At the r²SCAN+rVV10 level, BaCl6LiSc (space group P-31c) shows a quadrupole coupling size (Ba) of 15.6 MHz, a highest NQR line (Ba) of 7.80 MHz, a field gradient Vzz (Sc) of -0.22 ×10²¹ V/m², a field gradient's asymmetry (Sc) of 0.00, a quadrupole coupling size (Sc) of 1.16 MHz and a highest NQR line (Sc) of 0.248 MHz.
According to r2SCAN meta-GGA, germanium substituting for gallium (Ge_Ga) (site 4 of 6) in As2Ga6N3Sb (space group Cm) (on 1 of 18 sublattice sites) has a density of states within about 0.4 eV of the Fermi level of 0.036 states/eV per atom.
At the r2SCAN meta-GGA level, the (0001) surface of Mn3CrS6 (space group R-3) (ending in half a plane of Cr over 3 S) shows a work function of 4.60 eV.
According to r2SCAN meta-GGA, Pd2CuIn (space group P4/mmm) has a plasma frequency of 4.92 eV, a rms Fermi velocity of 7.88 ×10⁵ m/s, a resistivity times mean free path of 18.1 ×10⁻¹⁶ Ω m², a lowest plasma frequency of 4.30 eV, a highest plasma frequency of 5.96 eV and a resistivity times mean free path along best axis of 13.1 ×10⁻¹⁶ Ω m².
According to r2SCAN meta-GGA, YZn12 (space group I4/mmm) has an absorption of a small sphere in water (400 to 700 nm) of 8.0 μm²/μm³ and an absorption of a small sphere in water (700 to 1350 nm) of 3.9 μm²/μm³.
According to N12, SbTe3 (space group P4/mmm) has a lowest optical phonon at the zone centre (negative if imaginary) of 10.62 cm⁻¹.
According to r2SCAN meta-GGA, ordered Hf0.5Ti0.5N (space group P63/mmc) has a volume of 10.7 Å³/atom.
According to rVV10, S6Sn3Te2Ti (space group P3m1) (ε_[11-20] = -1.5%, uniaxial) has a lowest optical phonon at the zone centre (negative if imaginary) of 15.73 cm⁻¹.
At the r²SCAN+rVV10 level, Bi10Te3 (space group R-3m) shows an energy of formation of -0.10 eV/atom.
At the r2SCAN meta-GGA level, Mo3Sb7 (space group Im-3m) shows a plasma energy of 2.4 eV, a root mean square Fermi speed of 0.24 ×10⁶ m/s, a states of both spins at Fermi level of 0.86 per eV per atom, an electron phonon coupling lambda of 1.24, a transport electron phonon coupling of 1.23 and a phonon energy below which half of the transport coupling lies of 12 meV. Measurements on it find an electron–phonon coupling constant of 0.57 (polycrystal, by McMillan's formula, McMillan equation).
At the HSE06 hybrid DFT level, LaTaO4 (space group P21/c) shows a calculated least direct gap of 5.03 eV.
According to r²SCAN+rVV10, Cs2I6LiRh (space group P-3m1) has a quadrupole coupling size (Li) of 0.017 MHz, a highest NQR line (Li) of 0.009 MHz, a field gradient Vzz (Rh) of 0.27 ×10²¹ V/m², a field gradient's asymmetry (Rh) of 0.00, a field gradient Vzz (I) of 56.1 ×10²¹ V/m² and a field gradient's asymmetry (I) of 0.11.
At the r²SCAN+U level, Fe11O12 (space group P-1) shows a net moment of 0.00 μB/atom.
According to r²SCAN+rVV10, BiGaTe (space group Cm) has an electron mass within layers of 0.18 m_e, an electron density of states mass of 0.42 m_e, an effective density of conduction states at 300 K of 6.9e+18 per cm³, a distance to the next conduction band of 0.65 eV, a hole mass of 0.49 m_e and a hole mass within layers of 0.78 m_e.
According to r²SCAN+U, O12TiV7 (space group P1) (remark: without LO-TO splitting) has a top optical phonon of 657 cm-1.
At the GGA-PBEsol level, CZr2 (space group P-3m1) shows a bulk modulus of 121 GPa.
According to r²SCAN+rVV10, MgS2V (space group R-3m) has a calculated band gap of 1.50 eV.
At the r²SCAN+U level, Ca4FeO5 (space group C2/m) shows a mean field temperature of 58 K, a Curie Weiss temperature of -58 K, a magnon bandwidth of 7.5 meV, a fastest magnon speed of 5.2 km/s and a slowest magnon speed of 0.67 km/s.
At the r²SCAN+rVV10 level, CaCN2(01-12) (R-3m)/SiO2(001) (P41212) shows a shortest distance across of 1.75 Å and an interface dipole of -3.22 eV.
According to r2SCAN meta-GGA, Sr3Cu2Ag4 (space group C2/m) has an absorption of a small sphere in water (400 to 700 nm) of 30 μm²/μm³ and an absorption of a small sphere in water (700 to 1350 nm) of 9.3 μm²/μm³.
According to r²SCAN+D3(BJ)+SOC, C5H7Br2N5 (space group Pnma) has a volume of 11.6 Å³/atom.
At the HISS level, CoCu7 (space group Fm-3m) (remark: not the ground state) shows a volume of 12.1 Å³/atom.
At the DD-r²SCANH with spin-orbit coupling level, monoclinic O2Zr (space group P21/c) shows a calculated band gap of 5.95 eV. Experimentally, it has a band gap of 5.5 eV.
At the r2SCAN meta-GGA level, Au3Mg3Pd2 (space group Pmmm) shows a shear modulus of 39.6 GPa, a Young's modulus of 107 GPa, a Poisson ratio of 0.35, a density of 11.1 g/cm³, a hydrostatic bulk modulus of 116 GPa and a universal anisotropy index of 1.0.
At the r2SCAN meta-GGA level, BiGaO6Te (space group P312) shows a volume of 12.8 Å³/atom.
According to r²SCAN+D3(BJ), S (space group Cmcm) has a lowest optical phonon at the zone centre (negative if imaginary) of 62.52 cm⁻¹.
At the r2SCAN meta-GGA level, a random substitutional alloy of Hf0.25Ti0.75B2 (space group P6/mmm) shows a volume of 8.9 Å³/atom.
According to r2SCAN meta-GGA, Cu7LaO12 (space group Im-3) has a specific heat at 300 K of 0.499 J/(g K).
According to r2SCAN meta-GGA, Ca2NiPt3Si4 (space group P-4m2) has a bulk modulus of 134 GPa.
According to r²SCAN+rVV10, Ge4HfS6 (space group P-1) has a volume of 23.0 Å³/atom.
According to r2SCAN meta-GGA, LaIrPtGa2 (space group P4/nmm) has a states at Fermi level with spin-orbit coupling of 0.47 per eV per atom.
At the r2SCAN meta-GGA level, Li2Cr2O7·2H2O (space group C2/c) shows a gap slope with pressure of -20.6 meV/GPa, a calculated gap slope with log volume of 0.62 eV, a calculated least direct gap slope with log volume of 0.57 eV and a hydrostatic bulk modulus of 30.0 GPa.